DFT results

P63/mmc WB2(10-12) on Fm-3m SrS(100) | r2SCAN+rVV10 | minimum distance across the interface d_min: 2.51 Å | interfacial dipole: 1.37 eV
SnZnRb2Se4 (space group I-42m) | r2SCAN+rVV10 | electron effective mass in the ab plane: 0.86 mₑ | c-axis electron effective mass: 0.40 mₑ
AuNiCs2O4 (space group Fdd2) | r2SCAN+U+rVV10 | mean-field ordering temperature: 10 K | Curie–Weiss temperature: -11 K | magnon energy bandwidth: 5.4 meV | maximum magnon velocity: 4.4 km/s
La2Y2In3 (space group Cmmm) | r2SCAN | nearest-neighbour Y–In distance: 3.29 Å | nearest-neighbour La–In distance: 3.37 Å
Zn3HgSTe3 (space group R3m) | Hartree-Fock | calculated E_gap: 6.3 eV
NaHAt (space group P-1) | r2SCAN shifted to the HSE06 gap with spin–orbit coupling | threshold energy for direct absorption of 1 per micrometer: 3.42 eV | calculated absorption threshold measured from the band-gap energy: 0.02 eV | threshold energy for direct absorption of 10 per micrometer: 4.03 eV | α at 589 nm (direct transitions only): 0.00 per μm | ideal solar cell efficiency for a 0.5 μm thick absorber with direct absorption only: 1.6 %
CoCuYBaO5 (space group P4mm) | r2SCAN+U (remark: without LO-TO splitting) | ω_max(Γ): 651 cm-1
SnNi2Ce2 (space group Immm), (001)-oriented surface, film 7.7 angstroms in thickness | PBEsol | magnetic moment: 0.3 μB/atom
CsCdRuBr6 (space group C2) | r2SCAN+rVV10 shifted to the HSE06 gap | calculated absorption threshold measured from the band-gap energy: 0.03 eV | α at 589 nm (direct transitions only): 7.7 per μm | ideal solar cell efficiency for a 0.5 μm thick absorber with direct absorption only: 12.2 %
Co9Zr2La (space group R-3m) | r2SCAN | Fermi-level DOS projected onto La 5d orbitals (per eV per La atom): 0.46 | Fermi-level DOS projected onto La 4f orbitals (per eV per La atom): 0.095 | Fermi-level DOS projected onto Zr 4d orbitals (per eV per Zr atom): 0.72 | Fermi-level DOS projected onto Co 3d orbitals (per eV per Co atom): 0.89
CrTiN (space group P4/nmm) | r2SCAN (remark: The state that began with all its spins parallel has lost its moments, and lies 181 meV per spin above this order in r2SCAN, which is far less than parallel spins do in the model. So its spins don't follow the model, and none of these values can be relied on) | AFM ordering temperature (TN): 2030 K | mean-field ordering temperature: 2960 K | Curie–Weiss temperature: -2610 K | magnon energy bandwidth: 828 meV | maximum magnon velocity: 280 km/s | slowest spin-wave velocity vsw: 190 km/s
MoRbFr2F6 (space group Fm-3m) | r2SCAN+U | Curie–Weiss temperature: -0.95 K
Cd2Br3Cl (space group Pm) | r2SCAN with spin–orbit coupling | energy separation of the spin-split valence bands: 6 meV | k-linear spin-splitting coefficient of the valence band: 0.14 eV Å | SOC-induced conduction-band spin splitting: 0.00 meV | coefficient α of the linear-in-k spin splitting in the conduction band: 0.07 eV Å
InAlAs (50% In)/InAsP (81.25% P) interface (substrate: InP(001)) | HSE06 with spin–orbit coupling | conduction band offset of InAs0.1875P0.8125 with respect to In0.5Al0.5As: -0.318 eV | valence band offset of In0.5Al0.5As with respect to InAs0.1875P0.8125: 0.056 eV | calculated band gap Eg of In0.5Al0.5As: 1.429 eV | calculated band gap Eg of InAs0.1875P0.8125: 1.166 eV
2D heterostructure antimony telluride/tungsten disulfide | r2SCAN+rVV10 | E_bind: 15.8 meV/Å² | interlayer spacing: 3.52 Å | interfacial dipole: -0.0379 eV
AlZrPd2 (space group P63/mmc) | r2SCAN | interband contribution to ε2 at 0.5 eV: 29 | interband contribution to ε2 at 0.75 eV: 30 | interband contribution to ε2 at 1 eV: 21 | interband contribution to ε2 at 1.25 eV: 14 | interband contribution to ε2 at 1.5 eV: 11 | interband contribution to ε2 at 2 eV: 11
disilicon dinitride oxide (010) deposited on silica(101) (I-42d) | r2SCAN+rVV10 | minimum distance across the interface d_min: 1.63 Å
ScAlV2O6 (space group P1) | r2SCAN+U | Curie–Weiss temperature: 59 K
AgTl2F6 (space group P42/mnm) | r2SCAN | N(EF): 0.14 per eV per atom
AlPd8Si2 (space group C2/m) | r2SCAN | plasma energy ħω_p: 4.95 eV | rms band velocity at the Fermi level: 5.96 ×10⁵ m/s | electrical resistivity times electron MFP: 12.6 ×10⁻¹⁶ Ω m² | minimum plasma frequency: 4.40 eV | ħω_p (max): 5.37 eV | ρ × λ (best axis): 11.3 ×10⁻¹⁶ Ω m²
AlGaYLa (space group Amm2) | r2SCAN | electric field gradient Vzz at Ga: -2.54 ×10²¹ V/m² | electric field gradient asymmetry η at the gallium nucleus: 0.13 | magnitude of CQ(Ga): 10.5 MHz | highest zero-field quadrupole resonance frequency of the Ga nuclei: 5.26 MHz | electric field gradient Vzz at Al: 0.73 ×10²¹ V/m² | electric field gradient asymmetry η at the aluminum nucleus: 0.20
Pd3Ca2P (space group R-3m) | r2SCAN | resistivity–mean free path product along the worst axis: 17.9 ×10⁻¹⁶ Ω m²
amorphous Hf67Si27Ti6 oxide | r2SCAN+rVV10 (remark: a learned potential made the glass) | clamped-ion relative permittivity: 3.72 | static dielectric constant (electronic + ionic): 13.9
Mo3TlTe3 (space group P63/m) | r2SCAN+rVV10 | V/N: 26 Å^3/atom [lab value: volume = 25.20 Å³/atom (diffraction)]
aluminum nitride (0001) contacted by WIr | r2SCAN with HSE06 band edges (remark: this method failed its lab check) | n-type barrier height: 3.00 eV | p-type barrier height: 2.60 eV
ZrCuF6 (space group R-3) | HSE06 | maximum local spin moment: 0.886 μB
In3Co2Mn (space group P4/mmm) | r2SCAN | magnetic moment: 0.9 μB/atom
Ag2Ni3Ba (space group P6/mmm) | MACE-MPA-0 (machine-learned potential) (remark: without LO-TO splitting) | ω_max(Γ): 205 cm-1
TiP2S8 (space group P-4n2) | r2SCAN+rVV10 | V/N: 24 Å^3/atom
Zr3HfS4Se4 (space group P1), Sb-on-S substitution (Sb_S) (site 2 of 4), 1 out of 8 | HSE06+D3(BJ) | calculated occupied-unoccupied gap: 0.000 eV
Nb2K4O7 (space group C2/m) | r2SCAN | b-axis hole effective mass: 4.5 mₑ | hole eff. mass (4° from bc-plane normal): 5.5 mₑ | hole mass 4° off the c-axis: 6.6 mₑ
Ir7Cr (space group Fm-3m), (111) biaxial strain, ε = -1.5% | PBEsol | mean density of states in a window of roughly ±0.2 eV centred on EF: 0.873 states/eV per atom | spin polarization around the Fermi energy: 9.70 % | maximum local spin moment: 1.581 μB | K_MCA (> 0 for an easy axis): 0.129 MJ/m³ | orbital part of the moment on the most strongly magnetic element: 0.057 μB | ΔE vs. the undeformed cell: 16.59 meV per atom